DFT results

TaCuSi (space group Imma)
functional: DFT-r2SCAN
interband part of Im ε(ω) at a photon energy of 0.5 eV: 69
interband part of Im ε(ω) at a photon energy of 0.75 eV: 46
interband part of Im ε(ω) at a photon energy of 1 eV: 30
interband part of Im ε(ω) at a photon energy of 1.25 eV: 29
interband part of Im ε(ω) at a photon energy of 1.5 eV: 27
interband part of Im ε(ω) at a photon energy of 2 eV: 22

Zn2(SO3)(SO4) (space group P-1)
functional: DFT-r2SCAN
second-order elastic constant C24: 0.8 GPa
second-order elastic constant C25: 0.2 GPa
second-order elastic constant C26: -14.2 GPa
second-order elastic constant C34: 12.1 GPa
second-order elastic constant C35: 20.6 GPa
second-order elastic constant C36: -6.8 GPa

Hf2ZrTiN4 (space group C2/m), +2% [100] uniaxial strain
functional: DFT-r2SCAN
electronic density of states near the Fermi level (within about 0.2 eV): 0.353 states/eV per atom
energy difference ΔE with respect to the unstrained lattice: 4.934 meV atom⁻¹
uniaxial stress (+ tensile, − compressive): 7.186 GPa

RbAgTe (space group Pmma)
functional: r2SCAN+rVV10 shifted to the HSE06 gap
refractive index in the long-wavelength limit: 2.34
high-frequency relative permittivity: 5.49
refractive index at 589 nm: 2.62
birefringence in the long-wavelength limit: 0.492
refractive-index anisotropy at 589 nm: 0.771
photon energy at which the direct absorption coefficient reaches 1 μm⁻¹: 2.58 eV

a-Si3N4, Au_i, averaged over sites
functional: DFT-r2SCAN
remark: the same calculation in HSE06 failed its lab check in oxides; a learned potential made the glass
(+/2+) defect level above the top of the valence band: -0.47 eV
(0/+) defect level above the top of the valence band: 1.84 eV
(-/0) defect level above the top of the valence band: 1.38 eV
(-/+) defect level above the top of the valence band: 1.61 eV

CsHS2O7(011) (space group P-1)
functional: r2SCAN+rVV10
γ_surf: 0.2 J m-2

BaPr2NiO5 (space group Immm), (011) surface, ending in half a plane of Ba over O
functional: r2SCAN+U
remark: 4f moments left out
μ_loc (topmost Ni atoms): 1.60 Bohr magnetons

CoTi2S4 (space group C2/m)
functional: r2SCAN+DMFT at 600 K with a fixed double counting
minimum of the magnetic-ion character at the VBM and at the CBM (DMFT, 0 if gapless or if the gap is set by a wide band): 0.00 %

C10H8Cu3I3N2S (space group P-1)
functional: r2SCAN+rVV10 shifted to the HSE06 gap
calculated optical absorption onset relative to E_g: 0.06 eV
photon energy at which the direct absorption coefficient reaches 10 μm⁻¹: 2.45 eV
optical absorption coefficient for vertical transitions at a wavelength of 589 nm: 0.00 per μm
ideal solar cell efficiency η (thickness L = 0.5 μm, direct absorption): 18.2 %

InAlP2 (space group P-4m2), P on In's site
functional: DFT-HSE06
300 K emission peak width (FWHM) for capture of a CBM electron by the +2 charge state: 0.30 eV

Mg8Sn2Si (space group C2/m)
functional: DFT-r2SCAN
V_zz(Sn): 13.4 ×10²¹ V/m²
quadrupole asymmetry parameter for tin: 0.40
V_zz(Si): 3.25 ×10²¹ V/m²
quadrupole asymmetry parameter for silicon: 0.27

CoGa2Al6 (space group P-62m)
functional: DFT-r2SCAN
enthalpy of formation: -0.1 eV/atom

MnPd5Au2 (space group I4/mmm)
functional: DFT-r2SCAN
nearest-neighbour bond length d(Mn–Pd): 2.79 angstrom
nearest-neighbour bond length d(Pd–Au): 2.79 angstrom
NN Pd–Pd separation: 2.79 angstrom

amorphous Zn71Sn29 oxide
functional: DFT-r2SCAN
remark: a learned potential made the glass
low-frequency dielectric constant: 14.378

Fe-B-Nb-Co metallic glass (12 at.% B, 12 at.% Nb and 8 at.% Co, balance Fe)
functional: DFT-r2SCAN
remark: a learned potential made the glass
constant-volume specific heat (harmonic approximation, 100 K): 0.222 J/g·K
constant-volume specific heat (harmonic approximation, 150 K): 0.307 J/g·K
constant-volume specific heat (harmonic approximation, 200 K): 0.355 J/g·K
constant-volume specific heat (harmonic approximation, 250 K): 0.384 J/g·K
constant-volume specific heat (harmonic approximation, 300 K): 0.402 J/g·K
constant-volume specific heat (harmonic approximation, 400 K): 0.422 J/g·K

Zr6NiAs2 (space group P-62m), (0001) surface, ending in Zr3Ni over Zr3As2
functional: DFT-r2SCAN
work function Φ: 3.5 eV

monolayer WS2 on Pb(111)
functional: r2SCAN+rVV10
unrelaxed work of adhesion: 0.403 J m-2
interface distance d: 3.325 angstrom
WF of the contact: 3.833 eV
vacuum level change (sheet-covered minus bare surface): 0.433 eV

InSn4S5 (space group I4/m)
functional: DFT-r2SCAN
hyperbolic spectral bandwidth Δ(ħω): 0.00 eV
absorptive part ε_2 of the interband dielectric function averaged from 800 to 2500 nm: 15

K3H5P4O14 (space group C2/c)
functional: DFT-r2SCAN
average Bader charge of K: 0.90 e
average Bader charge of H: 0.67 e
average Bader charge of P: 3.86 e
average Bader charge of O: -1.53 e

K2OsBr6 (space group I4/mmm)
functional: r2SCAN+rVV10
3p orbital population per K atom (occupied states): 6.0
centroid of the occupied K 3p PDOS (E_VBM = 0): -13.50 eV
5d orbital population per Os atom (occupied states): 6.3
centroid of the occupied Os 5d PDOS (E_VBM = 0): -3.37 eV
4p orbital population per Br atom (occupied states): 5.4
centroid of the occupied Br 4p PDOS (E_VBM = 0): -2.90 eV

La2RhGa10 (space group I4/mmm)
functional: DFT-r2SCAN
ρ × λ (worst axis): 43.1 ×10⁻¹⁶ Ω m²

AmSn3I8 (space group P3m1)
functional: r2SCAN+rVV10
net magnetization: 0.17 T

MgAlO(PO4) (space group P21/c)
functional: a hybrid's calculation of manganese's light (HSE06 ΔSCF on r2SCAN+U's structure, scaled to measurement)
Mn²⁺ emission energy: 1.795 eV

ytterbium tantalate(11-1) (space group P2/c), top layer O, then 2 O, from the bulk band edges
functional: DFT-HSE06
surface EA: 3.7 eV